First-principles data

V3ZrS3Se5 (Cm) by PBEsol+DMFT -> Sommerfeld constant 53.12 mJ/(mol K²)
Ti2TaZn6 (P6/mmm), (10-10) surface, 12.6 Å film by PBEsol+DMFT -> Sommerfeld constant 35.703 mJ/(mol K²)
TiPt2Se3Te3 (P3m1) by PBEsol+DMFT -> Sommerfeld constant 9.621 mJ/(mol K²)
HfZrOsCo (F-43m) by PBEsol+DMFT -> Sommerfeld constant 20.752 mJ/(mol K²)
Ta4Au, slab model of the (001) surface, ~11 Å slab cut parallel to {110} of the cubic parent structure, with V occupying the outermost Ta sites by PBEsol+DMFT -> Sommerfeld constant 30.885 mJ/(mol K²)
La2Co2Si (R-3m) by PBEsol+DMFT -> Sommerfeld constant 12.275 mJ/(mol K²)
VMo2CrO6 (R3), at 8 GPa by PBEsol+DMFT -> Sommerfeld constant 14.03 mJ/(mol K²)
Ta2CrIr (P4/mmm) by PBEsol+DMFT -> Sommerfeld constant 7.060 mJ/(mol K²)
Co5GaC2 (Immm) by PBEsol+DMFT -> Sommerfeld constant 25.656 mJ/(mol K²)
CoNi3In2 (Cm) by PBEsol+DMFT -> Sommerfeld constant 41.472 mJ/(mol K²)
MoAlB4 (P6/mmm) by PBEsol+DMFT -> Sommerfeld constant 5.994 mJ/(mol K²)
RuCo4Cu4 (I4/mmm) by PBEsol+DMFT -> Sommerfeld constant 113.85 mJ/(mol K²)
FeIrSi2 (P4/mmm) by PBEsol+DMFT -> Sommerfeld constant 5.576 mJ/(mol K²)
MoCoGe (Pnma), at 4 GPa by PBEsol+DMFT -> Sommerfeld constant 7.299 mJ/(mol K²)
dinickel boride (Ni2B) (I4/mcm) by PBEsol+DMFT -> Sommerfeld constant 5.598 mJ/(mol K²)
Mo2SiGe (Pmmm) by PBEsol+DMFT -> Sommerfeld constant 8.808 mJ/(mol K²)
CoNi2Ga (P4/mmm), -3% biaxial (001) strain at constant perpendicular cell length by PBEsol+DMFT -> Sommerfeld constant 41.24 mJ/(mol K²)
In3Ag2Co2Sb3 (P3m1) by PBEsol+DMFT -> Sommerfeld constant 15.30 mJ/(mol K²)
YNb2B6 (P6/mmm) by PBEsol+DMFT -> Sommerfeld constant 5.265 mJ/(mol K²)
Zr2NiSi2 (P4/mbm) by PBEsol+DMFT -> Sommerfeld constant 6.445 mJ/(mol K²)
Fe7Ni3 (C2/m), +2% strain along [001], no Poisson relaxation by PBEsol+DMFT -> Sommerfeld constant 221.6 mJ/(mol K²)
vanadium aluminum carbide MAX phase (V2AlC), biaxially strained by +0.75% in the (10-10) plane by PBEsol+DMFT -> Sommerfeld constant 7.508 mJ/(mol K²) [observed: unstrained V2AlC (MAX phase, P63/mmc): Sommerfeld coefficient 9.08 mJ/(mol K²) (low-temperature heat capacity)]
AlNb4 (I4/m) by PBEsol+DMFT -> Sommerfeld constant 15.725 mJ/(mol K²)
Zr3IrCo2 (P-3m1) by PBEsol+DMFT (remark: not the ground state) -> Sommerfeld constant 28.044 mJ/(mol K²)
MgCo2Pb (P4/mmm) by PBEsol+DMFT -> Sommerfeld constant 8.312 mJ/(mol K²)
CoAl2 (Fm-3m), cell parameters taken from PtAl2 by PBEsol+DMFT -> Sommerfeld constant 6.765 mJ/(mol K²)
BaCo2GeP (I4mm) by PBEsol+DMFT -> Sommerfeld constant 7.915 mJ/(mol K²)
Ti5Ga (Cmmm) by PBEsol+DMFT -> Sommerfeld constant 25.536 mJ/(mol K²)
LaMnIrP2 (F222) by PBEsol+DMFT -> Sommerfeld constant 8.925 mJ/(mol K²)
B20 nickel monosilicide (NiSi) by PBEsol+DMFT -> Sommerfeld constant 1.374 mJ/(mol K²) [observed: NiSi (Pnma): Sommerfeld coefficient 1.73 mJ/(mol K²)]
Pd2In (Pnma) by PBEsol+DMFT -> Sommerfeld constant 2.907 mJ/(mol K²)
B19 TiAu (Pmma), -1% biaxial strain in the (100) plane by PBEsol+DMFT -> Sommerfeld constant 15.174 mJ/(mol K²)